Measured properties

composition & method & unit cell volume [Å³] \\
\hline
RhSi (P213, 8 atoms per cell, four-circle X-ray diffraction) & experiment & 102.9 \\
Eu3InO (Pm-3m, 5 atoms per cell, single crystal, single-crystal X-ray diffraction) & experiment & 134.8 \\
CrSnRh2 (I4/mmm, 8 atoms per cell) & experiment & 119.8 \\
USn3 (Pm-3m, 4 atoms per cell) & experiment & 99 \\
Hf5AlSn3 (P63/mcm, 18 atoms per cell, powder XRD) & experiment & 368 \\
Ca5(PO4)3F (apatite, P63/m, 42 atoms per cell) & experiment & 526.1 \\
CsC3N3O (P21/c, 32 atoms per cell, 296 K, diffraction) & experiment & 578.4 \\
Mn2AlB2 (Cmmm, 10 atoms per cell, diffraction) & experiment & 93.5 \\